Task: estimate the r2SCAN+rVV10 result for C₁₈H₂₀Cu₂I₂N₂O₄S₂ [P-1].
Answer: elastic constant C44 15.9 GPa, elastic constant C55 7.7 GPa, elastic constant C66 7.1 GPa, elastic constant C14 -2.1 GPa, elastic constant C15 -0.8 GPa and elastic constant C16 1.1 GPa

Task: estimate the DFT (r2SCAN) result for HP-clinoenstatite magnesium metasilicate.
Answer: elastic constant C11 247 GPa, elastic constant C12 65.4 GPa, elastic constant C13 56.2 GPa, elastic constant C22 203 GPa, elastic constant C23 88.1 GPa and elastic constant C33 309 GPa

Q: What does DFT (r2SCAN) give for Rh4SnGe3 [Pm]?
A: The elastic constant C44 is 63.3 GPa, the elastic constant C55 is 71.7 GPa, the elastic constant C66 is 96.0 GPa, the elastic constant C15 is -5.8 GPa, the elastic constant C25 is 0.7 GPa and the elastic constant C35 is 10.4 GPa.

Q: What does DFT (r2SCAN) give for Ba₂CdB₆O₁₂ [R-3]?
A: The elastic constant C11 is 165 GPa, the elastic constant C12 is 56.4 GPa, the elastic constant C13 is 33.5 GPa, the elastic constant C33 is 62.7 GPa, the elastic constant C44 is 12.0 GPa and the elastic constant C14 is -7.6 GPa.

Task: estimate the DFT (r2SCAN) result for YMnSi₂ [P2₁/m].
Answer: elastic constant C44 84.7 GPa, elastic constant C55 50.2 GPa, elastic constant C66 73.3 GPa, elastic constant C15 -9.8 GPa, elastic constant C25 7.9 GPa and elastic constant C35 -9.8 GPa

Task: estimate the DFT (r2SCAN) result for Sr₄BiO₇ [P2₁].
Answer: elastic constant C44 39.5 GPa, elastic constant C55 53.2 GPa, elastic constant C66 38.7 GPa, elastic constant C15 -21.4 GPa, elastic constant C25 -0.1 GPa and elastic constant C35 -1.3 GPa

Q: What does DFT (r2SCAN) give for Li₂In [Cmcm]?
A: The elastic constant C11 is 65.5 GPa, the elastic constant C12 is 20.7 GPa, the elastic constant C13 is -7.4 GPa, the elastic constant C22 is 50.0 GPa, the elastic constant C23 is 20.5 GPa and the elastic constant C33 is 93.8 GPa.

Q: What does DFT (r2SCAN) give for FeSi (iron monosilicide) [P2₁/c]?
A: The elastic constant C46 is 3.7 GPa.

Q: What does r2SCAN+rVV10 give for C₁₅H₇FO₂ [P-1]?
A: The elastic constant C24 is 1.3 GPa, the elastic constant C25 is -1.6 GPa, the elastic constant C26 is 3.7 GPa, the elastic constant C34 is -8.2 GPa, the elastic constant C35 is -8.5 GPa and the elastic constant C36 is 3.2 GPa.

Q: What does DFT (r2SCAN) give for BaMg₃Si₂ [C2/m]?
A: The elastic constant C11 is 94.3 GPa, the elastic constant C12 is 23.5 GPa, the elastic constant C13 is 21.4 GPa, the elastic constant C22 is 98.4 GPa, the elastic constant C23 is 29.5 GPa and the elastic constant C33 is 83.6 GPa.

Q: What does DFT (r2SCAN) give for orthorhombic sodium perchlorate?
A: The elastic constant C11 is 53.6 GPa, the elastic constant C12 is 15.9 GPa, the elastic constant C13 is 4.3 GPa, the elastic constant C22 is 47.8 GPa, the elastic constant C23 is 14.6 GPa and the elastic constant C33 is 63.4 GPa.

Q: What does r2SCAN+U give for Cs₂KMnF₆ [I4/mmm]?
A: The elastic constant C11 is 63.4 GPa, the elastic constant C12 is 34.2 GPa, the elastic constant C13 is 20.3 GPa, the elastic constant C33 is 73.2 GPa, the elastic constant C44 is 15.5 GPa and the elastic constant C66 is 22.2 GPa.

Q: What does r2SCAN+rVV10 give for C3H9Li2NO7S [P-1]?
A: The elastic constant C44 is 13.1 GPa, the elastic constant C55 is 13.1 GPa, the elastic constant C66 is 11.1 GPa, the elastic constant C14 is 6.8 GPa, the elastic constant C15 is 1.8 GPa and the elastic constant C16 is 4.4 GPa.

Q: What does DFT (r2SCAN) give for KH₂PO₄ (KDP) [P-1]?
A: The elastic constant C44 is 11.5 GPa, the elastic constant C55 is 14.8 GPa, the elastic constant C66 is 14.3 GPa, the elastic constant C14 is -1.7 GPa, the elastic constant C15 is -0.9 GPa and the elastic constant C16 is 5.0 GPa.

Task: estimate the DFT (r2SCAN) result for BaGeO3 [P-62m].
Answer: elastic constant C11 72.0 GPa, elastic constant C12 32.4 GPa, elastic constant C13 41.8 GPa, elastic constant C33 193 GPa and elastic constant C44 24.4 GPa

Task: estimate the r2SCAN+rVV10 result for Sn₃(P₂O₇)₂ [P-1].
Answer: elastic constant C45 5.8 GPa, elastic constant C46 0.6 GPa and elastic constant C56 -1.8 GPa

Q: What does DFT (r2SCAN) give for ZrRhAu₂ [P4/nmm]?
A: The elastic constant C11 is 219 GPa, the elastic constant C12 is 138 GPa, the elastic constant C13 is 151 GPa, the elastic constant C33 is 218 GPa, the elastic constant C44 is 75.4 GPa and the elastic constant C66 is 62.1 GPa.

Task: estimate the DFT (r2SCAN) result for La₃Al₂Ge₄ [C2/m].
Answer: elastic constant C11 115 GPa, elastic constant C12 68.9 GPa, elastic constant C13 24.5 GPa, elastic constant C22 110 GPa, elastic constant C23 57.2 GPa and elastic constant C33 121 GPa

Task: estimate the DFT (r2SCAN) result for TaNb12Sb3 [Pmmm].
Answer: elastic constant C44 77.2 GPa, elastic constant C55 72.0 GPa and elastic constant C66 78.2 GPa

Q: What does DFT (r2SCAN) give for MgO (magnesia) [P6₃mc]?
A: The elastic constant C11 is 201 GPa, the elastic constant C12 is 106 GPa, the elastic constant C13 is 78.5 GPa, the elastic constant C33 is 204 GPa and the elastic constant C44 is 50.6 GPa.

Task: estimate the DFT (r2SCAN) result for Sc₆P₂Se₃S [C2/m].
Answer: elastic constant C11 205 GPa, elastic constant C12 34.2 GPa, elastic constant C13 41.0 GPa, elastic constant C22 175 GPa, elastic constant C23 73.7 GPa and elastic constant C33 166 GPa

Task: estimate the DFT (r2SCAN) result for EuBi2O4Cl [P4/mmm].
Answer: elastic constant C11 171 GPa, elastic constant C12 88.4 GPa, elastic constant C13 31.0 GPa, elastic constant C33 88.2 GPa, elastic constant C44 20.5 GPa and elastic constant C66 82.0 GPa

Q: What does DFT (r2SCAN) give for TiFeCoSn [F-43m]?
A: The elastic constant C11 is 253 GPa, the elastic constant C12 is 101 GPa and the elastic constant C44 is 107 GPa.

Q: What does DFT (r2SCAN) give for Sc2Fe3Ru [R-3m]?
A: The elastic constant C11 is 216 GPa, the elastic constant C12 is 83.9 GPa, the elastic constant C13 is 88.2 GPa, the elastic constant C33 is 257 GPa, the elastic constant C44 is 70.2 GPa and the elastic constant C14 is 14.0 GPa.

Task: estimate the DFT (r2SCAN) result for La₄AuIn₃ [P4/mmm].
Answer: elastic constant C11 68.0 GPa, elastic constant C12 38.1 GPa, elastic constant C13 50.7 GPa, elastic constant C33 70.5 GPa, elastic constant C44 31.0 GPa and elastic constant C66 34.4 GPa

Q: What does DFT (r2SCAN) give for HfZrMoZn [P4mm]?
A: The elastic constant C11 is 207 GPa, the elastic constant C12 is 111 GPa, the elastic constant C13 is 89.5 GPa, the elastic constant C33 is 162 GPa, the elastic constant C44 is 29.5 GPa and the elastic constant C66 is 60.6 GPa.

Task: estimate the DFT (r2SCAN) result for Co₂Ni₄Zn [C2/m].
Answer: elastic constant C44 125 GPa, elastic constant C55 77.8 GPa, elastic constant C66 136 GPa, elastic constant C15 -46.6 GPa, elastic constant C25 12.4 GPa and elastic constant C35 37.3 GPa

Q: What does DFT (r2SCAN) give for Na₂Cr₂O₇ (sodium bichromate) [P-1]?
A: The elastic constant C44 is 10.0 GPa, the elastic constant C55 is 15.4 GPa, the elastic constant C66 is 11.8 GPa, the elastic constant C14 is 1.0 GPa, the elastic constant C15 is -9.3 GPa and the elastic constant C16 is -6.8 GPa.

Q: What does DFT (r2SCAN) give for BaCa₂LaAg₄ [R-3m]?
A: The elastic constant C11 is 64.1 GPa, the elastic constant C12 is 27.6 GPa, the elastic constant C13 is 27.2 GPa, the elastic constant C33 is 33.9 GPa, the elastic constant C44 is 16.6 GPa and the elastic constant C14 is -2.5 GPa.

Task: estimate the DFT (r2SCAN) result for Zr₄N₅ [C2/m].
Answer: elastic constant C11 352 GPa, elastic constant C12 111 GPa, elastic constant C13 164 GPa, elastic constant C22 438 GPa, elastic constant C23 118 GPa and elastic constant C33 380 GPa

Task: estimate the r2SCAN+U result for MnTi₂NbO₈ [Cmmm].
Answer: elastic constant C11 431 GPa, elastic constant C12 10.4 GPa, elastic constant C13 164 GPa, elastic constant C22 404 GPa, elastic constant C23 126 GPa and elastic constant C33 476 GPa

Task: estimate the DFT (r2SCAN) result for omega-titanium.
Answer: elastic constant C11 210 GPa, elastic constant C12 84.0 GPa, elastic constant C13 52.9 GPa, elastic constant C33 272 GPa and elastic constant C44 64.4 GPa
As measured, it has a C11 of 178.9 GPa (300 K, measured polycrystal stiffness), a C12 of 90.2 GPa (300 K, measured polycrystal stiffness), a C13 of 60.8 GPa (300 K, measured polycrystal stiffness), a C33 of 228.4 GPa (300 K, measured polycrystal stiffness) and a C44 of 70.5 GPa (300 K, measured polycrystal stiffness).